crystal; symmetry; case; theory; remark; result; observed
cubic Co3O4; -; -; revTPSS; -; spin magnetic moment μS on the cobalt atom 2.23 μB; ordered moment = 3.02 μB (normal spinel, for Co)
LaYSe3; Pmmn; -; r2SCAN with spin–orbit coupling; -; "VB spin splitting 0.00 meV; valence-band spin-splitting coefficient α 0.00 eV Å; conduction-band spin splitting 0.00 meV; conduction-band spin-splitting coefficient α 0.00 eV Å"; -
RaLaMgRuO6; I-4, No. 82; -; r2SCAN meta-GGA; -; "magnitude of CQ(Ru) 8.58 MHz; highest NQR transition frequency for Ru 2.57 MHz"; -
Hf4MnGa3; Pmm2, No. 25; -; r2SCAN meta-GGA; -; ρ × λ (worst axis) 171 ×10⁻¹⁶ Ω m²; -
NaTlHfF6; P-31c; -; r2SCAN meta-GGA; -; "formation energy relative to the convex hull 36 meV atom⁻¹; energy of cohesion 5.03 eV per atom; ρ 5.12 g/cm³; heat of formation with spin-orbit effects included -3.359 eV per atom"; -
TiIr4Zn3; I4/mmm, No. 139; -; r2SCAN meta-GGA; -; "elastic stiffness C11 402 GPa; elastic stiffness C12 127 GPa; elastic stiffness C13 191 GPa; elastic stiffness C33 343 GPa; elastic stiffness C44 131 GPa; elastic stiffness C66 77.7 GPa"; -
C6H6N9Na3O3; P-62c, No. 190; -; r2SCAN with spin–orbit coupling; -; "VB spin splitting 0.00 meV; conduction-band spin splitting 0.00 meV"; -
ordered LaPt2Ga0.5Al1.5; P-4m2, No. 115; -; PET-OMat-S (machine-learned potential); -; wavenumber of the lowest-lying optical phonon at the Brillouin zone centre (negative if imaginary) 52.78 cm^-1; -
TiPtS2Se2; P-3m1, No. 164; at 4.5 GPa; GFN1-xTB (tight binding); doubtful: it relaxed to a cell whose proportions differ from the given one's by over 8%; wavenumber of the lowest-lying optical phonon at the Brillouin zone centre (negative if imaginary) 38.90 cm^-1; -
pyrochlore Gd2Ru2O7; -; -; PBEsol+DMFT at 600 K; -; relative DMFT spectral weight of the magnetic ions at the poorer gap edge (taken as 0 for no gap or a gap set by a wide band) 0.00 %; -
C16H21BrO; P21, No. 4; -; r2SCAN+rVV10; -; "O-site Vzz 17.7 ×10²¹ V/m²; EFG asymmetry parameter η at the O site 0.65; magnitude of CQ(O) 11.0 MHz; highest NQR transition frequency for O 3.07 MHz; Br-site Vzz 71.5 ×10²¹ V/m²; EFG asymmetry parameter η at the Br site 0.11"; -
SrAl2Te4; I422; -; a search for surface states (r2SCAN+rVV10); -; "calculated in-gap extent of unoccupied surface states below the bulk CBM 0.00 eV; calculated extent of occupied surface states into the band gap 0.00 eV; calculated total in-gap energy width of surface states 0.00 eV"; -
ZrRu4Zn2Ge; P4/mmm; -; r2SCAN with spin–orbit coupling; -; spin part of the magnetisation 0.12 T; -
TaMn3Ge2C2; P3m1; -; DFT (PBEsol); -; wavenumber of the lowest-lying optical phonon at the Brillouin zone centre (negative if imaginary) 83.07 cm^-1; -
C15b HfNi5; -; -; r2SCAN meta-GGA; -; magnetic moment 0.2 μ_B/atom; -
Y2MgMnO6; P21/c, No. 14; at 300 K; r2SCAN+U; -; "lattice thermal conductivity κL of an individual 100 nm crystallite along the a axis 4.5 W/mK; κL ∥ b (within one 100 nm grain) 4.3 W/mK; c-axis lattice thermal conductivity of a single 100 nm grain 4.5 W/mK"; -
BaNi2F8; C2; -; r2SCAN+U; -; magnetic moment 0.2 μ_B/atom; -
CuAu2Zn; P4/mmm, No. 123; -; r2SCAN meta-GGA; -; ΔEf -0.2 eV per atom; -
CuIn2S3Cl; R-3m; -; r2SCAN meta-GGA; -; "conduction-band density-of-states effective mass 0.23 m_0; effective density of states for electrons at T = 300 K 2.8e+18 per cm³; energy separation to the next conduction band 0.74 eV; mh 1.5 m_0; hole density-of-states effective mass 5.9 m_0; NV (300 K) 3.6e+20 per cm³"; -
Cd2P3Cl; C2/c, No. 15; -; HSE06 with spin-orbit coupling where it matters, averaged at 300 K, over all directions; -; HSE06 mean hole effective mass mh* 0.56 m_0; -
C10F4N4S4; P21/c; -; HSE06+D3(BJ); -; CBM effective mass 4.63 m_0; -
Ba4Ni3C5; C2/m, No. 12; -; r2SCAN meta-GGA; -; "elastic stiffness C11 94.9 GPa; elastic stiffness C12 32.6 GPa; elastic stiffness C13 66.3 GPa; elastic stiffness C22 94.2 GPa; elastic stiffness C23 34.2 GPa; elastic stiffness C33 81.2 GPa"; -
(001) CaIrIn2 surface; Cmcm, No. 63; -; r2SCAN meta-GGA; -; specific surface energy 1.0 J m⁻²; -
Ba2CaP2; P21/c, No. 14; -; r2SCAN+rVV10; -; B0 36 GPa; -
MgCdZn2O4; R3m; -; MACE-MPA-0 (machine-learned potential); -; "VRH shear modulus G 32.41 GPa; Hill-averaged Young's modulus 88.24 GPa; c11 159.8 GPa; c12 77.27 GPa; c13 71.67 GPa; c33 194.8 GPa"; -
(011) Hf3B4 surface; Immm, No. 71; outermost layer Hf, subsurface B; r2SCAN meta-GGA; -; work function Φ 3.3 eV; -
(103) Ti2Ag surface; I4/mmm, No. 139; outermost layer Ti2Ag, subsurface Ti2Ag; r2SCAN meta-GGA; -; work function Φ 4.2 eV; -
beta-Si3N4; P63/m; C on Si's site next to Ti on Si's site; PBE0; "some electrons of C_Si–Ti_Si(-4) may be the host's own; C_Si–Ti_Si(-4) may not be converged"; binding energy of the complex for C_Si^2- + Ti_Si^2- ⇌ (C_Si-Ti_Si)^4- (energy cost of separating the pair) -0.15 eV; -
Bi(AsF6)F2; P21/m, No. 11; -; HSE06 hybrid DFT; -; "high-frequency relative permittivity 2.38; refractive index 1.54; Δn 0.068; below-bandgap Fresnel reflectance 0.046; high-frequency polarizability α∞ 10.2 Å³ per formula unit"; -
Ca6N2Te3; R-3c, No. 167; -; r2SCAN+rVV10; -; "shear modulus G 35.4 GPa; elastic modulus 86.4 GPa; Poisson ratio 0.22; ρ 4.00 g/cm³; bulk modulus (K) 51.6 GPa; universal elastic anisotropy (AU) 0.25"; -
(21-31) La3Cu3BiAs3 surface; R3c, No. 161; -; r2SCAN meta-GGA; -; specific surface energy 0.9 J m⁻²; -
ordered BaMg2Sb0.5As0.5Bi; Cm, No. 8; -; HSE06 hybrid DFT; -; alloy formation enthalpy from the P3m1 parent compounds BaMg2SbBi and BaMg2AsBi 3.307 meV atom⁻¹; -